DFT results

* Sr2AgGa3Sn4 (P-4m2): r2SCAN formation enthalpy -0.34 eV per atom
* NiPt$_2$Zn (P4/mmm, no. 123): AM05 (remark: doubtful: it includes the strain energy of another functional's geometry) formation enthalpy -0.28 eV per atom
* CdLaLuSiO$_6$ (R3, no. 146): WC formation enthalpy -2.86 eV per atom
* ScRhZn$_2$ (Pmmn, no. 59): r2SCAN formation enthalpy -0.60 eV per atom
* Ag4In3Sn3 (P3m1): MS2 (remark: doubtful: it includes the strain energy of another functional's geometry) formation enthalpy -0.02 eV per atom
* Ti3VZn2 (Cmmm): r2SCAN formation enthalpy -0.17 eV per atom
* TiRu$_5$Al$_4$ (P4/mmm, no. 123): PBEsol formation enthalpy -0.67 eV per atom
* CsLi$_2$F$_3$ (I4/mmm, no. 139): PBEsol formation enthalpy -2.83 eV per atom
* BaAg2PbSSe3 (Cm): LDA (remark: doubtful: it includes the strain energy of another functional's geometry) formation enthalpy -0.59 eV per atom
* BaAlRhO$_4$ (P3, no. 143): r2SCAN formation enthalpy -2.33 eV per atom
* D023 ZrAl$_3$ (I4/mmm, no. 139): RPBE formation enthalpy -0.48 eV per atom; vs lab value: formation enthalpy -206.4 kJ/mol (D023 tetragonal (tI16), 298 K, solution calorimetry in liquid Al)
* ordered LaGe$_{0.5}$Si$_{0.5}$ (Cmc2$_1$, no. 36): r2SCAN formation enthalpy -0.87 eV per atom
* RuSn (Pm$\bar{3}$m, no. 221): PET-MAD-S 1.6+D3(BJ) (machine-learned potential) formation enthalpy -0.12 eV per atom
* rhombohedral AgBiSe$_2$: PBEsol formation enthalpy -0.26 eV per atom; vs lab value: AgBiSe2 (P-3m1): formation enthalpy -94.1 kJ/mol (298 K, EMF)
* CsPbSbBr6 (P312): MACE-MPA-0 (machine-learned potential) formation enthalpy -1.19 eV per atom
* Sr3PtAl2InGe2 (Amm2): PBEsol formation enthalpy -0.62 eV per atom